magnesium mercury selenide MgHgSe<sub>2</sub> [P1] by HSE06 hybrid DFT → calculated least direct gap 1.75 eV, calculated band gap with spin-orbit coupling 1.68 eV, calculated least direct gap with spin-orbit coupling 1.68 eV
yttrium hafnium oxide Y<sub>4</sub>Hf<sub>3</sub>O<sub>12</sub> [P-1] by HSE06 hybrid DFT → calculated least direct gap 6.13 eV, calculated band gap with spin-orbit coupling 6.11 eV, calculated least direct gap with spin-orbit coupling 6.12 eV
InSb<sub>2</sub>Se<sub>4</sub>Br [C2/m] by r2SCANh → calculated least direct gap 1.81 eV; vs experiment: band gap 1.35 eV (UV-vis diffuse reflectance)
sodium copper sulfide NaCuS<sub>2</sub> [Cmcm] by r2SCAN meta-GGA → calculated least direct gap 0.52 eV
SnTe<sub>3</sub>O<sub>8</sub> [Ia-3] by HSE06 hybrid DFT → calculated least direct gap 4.65 eV, calculated band gap with spin-orbit coupling 4.61 eV, calculated least direct gap with spin-orbit coupling 4.61 eV
Pr2NpO6 [Pnnm] by HSE06 hybrid DFT (remark: 4f levels left out) → calculated least direct gap 4.13 eV
potassium strontium zinc fluoride KSrZnF<sub>6</sub> [Imma] by HSE06 hybrid DFT → calculated least direct gap 2.04 eV
sodium yttrium bromide Na<sub>3</sub>YBr<sub>6</sub> [P2<sub>1</sub>/c] by HSE06 hybrid DFT → calculated least direct gap 5.54 eV, calculated band gap with spin-orbit coupling 5.40 eV, calculated least direct gap with spin-orbit coupling 5.40 eV
copper iron vanadium oxide CuFe<sub>2</sub>V<sub>3</sub>O<sub>12</sub> [P-1] by HSE06 hybrid DFT → calculated least direct gap 1.90 eV
KYAs2O7 [C2] by HSE06 hybrid DFT → calculated least direct gap 5.87 eV, calculated band gap with spin-orbit coupling 5.85 eV
cesium rubidium vanadium oxide Cs<sub>3</sub>RbV<sub>2</sub>O<sub>7</sub> [C2/m] by HSE06 hybrid DFT → calculated least direct gap 5.21 eV, calculated band gap with spin-orbit coupling 5.17 eV
silver palladium chloride Ag<sub>2</sub>PdCl<sub>6</sub> [Pnnm] by HSE06 hybrid DFT → calculated least direct gap 1.43 eV, calculated band gap with spin-orbit coupling 1.38 eV